| crystal | symmetry | system | observed | method | remark | result |
|---|---|---|---|---|---|---|
| Na₂PtIr₂S₆ | C2/m, monoclinic | - | - | r2SCAN shifted to the HSE06 gap | - | theoretical E_onset − Eg 0.11 eV; absorption threshold for vertical transitions at α = 10 μm⁻¹ 2.18 eV; α at 589 nm (direct transitions only) 6.6 per μm; photovoltaic efficiency limit of a 0.5 μm film from direct optical transitions 21.7 % |
| LaMn₂Si₂B | P4/mmm, tetragonal | - | - | r2SCAN + spin-orbit coupling | - | magnetic polarization J (spin only) 0.66 T |
| cobaltous hydroxide | C2/m, monoclinic | - | Co(OH)2 (P-3m1): bulk modulus = 73.3 GPa | r2SCAN+U+rVV10 | - | bulk modulus B0 68 GPa |
| Mg2HgS3 | Fdd2 | Fe on Mg's site, site 8a at 0 0 0, in the growth that favours it most | - | r2SCAN with HSE06 band edges | - | formation energy ΔEf with the Fermi level at the center of the bandgap 0.09 eV |
| beta-Sr₂VO₄ | - | - | - | r2SCAN+U | - | formation energy -2.99 eV/atom |
| La₃Pd₂Au₉ | Immm, orthorhombic | - | - | r²SCAN | - | partial DOS of La 5d states at EF per eV and La atom 0.56; partial DOS of La 4f states at EF per eV and La atom 0.079; partial DOS of Pd 4d states at EF per eV and Pd atom 0.17; partial DOS of Au 5d states at EF per eV and Au atom 0.060 |
| Ta₂VC₂ | R3̄m, rhombohedral | - | - | r²SCAN | - | bulk modulus B0 271 GPa |
| P63/mmc Ti3Al(10-10) on P4/mmm MnPt(101) | - | - | - | r2SCAN+rVV10 | - | work of separation W_sep 4.29 J/m²; closest atomic contact across the interface 2.61 Å; work function difference (Ti₃Al minus MnPt) -1.52 eV |
| ScInVCl₆ | P3̄1c, trigonal | - | - | r2SCAN + spin-orbit coupling | - | V orbital moment for magnetization along the c axis -0.025 Bohr magnetons; orbital magnetic moment of vanadium with spins along [1 1̄ 0] -0.024 Bohr magnetons |
| Pd₁₄AgSe | Amm2, orthorhombic | - | - | r²SCAN | - | minimum Pd–Se interatomic distance 2.48 Å; minimum Pd–Ag interatomic distance 2.73 Å; first-neighbor distance r(Pd–Pd) 2.74 Å |
| LaScGa | Pnma, orthorhombic | - | - | r²SCAN | - | Fermi-level density of states 0.14 per eV per atom |
| Y₄C₇ | P2₁/c, monoclinic | substitutional P on the C site, at (0, 0, 0) on Wyckoff site 2a, growth optimized to form this defect | - | r2SCAN with HSE06 band edges | Its formation energy is below zero at every Fermi level, so either the crystal takes up this defect in bulk, or a competing phase that would limit it isn't listed | formation energy ΔEf with the Fermi level at the center of the bandgap -0.32 eV |
| eta-MgZn₂ | - | - | - | r²SCAN | - | average imaginary part of the interband relative permittivity (800–2500 nm) 71 |
| Ba₂GaAsO | P2₁/m, monoclinic | at T = 300 K | - | r2SCAN+rVV10 | - | 50% thermal conductivity accumulation frequency 39 cm^-1; 90% thermal conductivity accumulation frequency 109 cm^-1 |
| nickel(II) orthosilicate | Fd3̄m, cubic | - | volume = 9.30 Å³/atom (293 K, diffraction) | BEEF-vdW | - | average volume per atom 9.7 Å^3/atom |
| Ta₂Sn₃Se₁₀ | P3̄m1, trigonal | - | - | rVV10 | - | electronic density of states near the Fermi level (within about 0.4 eV) 0.336 states/eV per atom |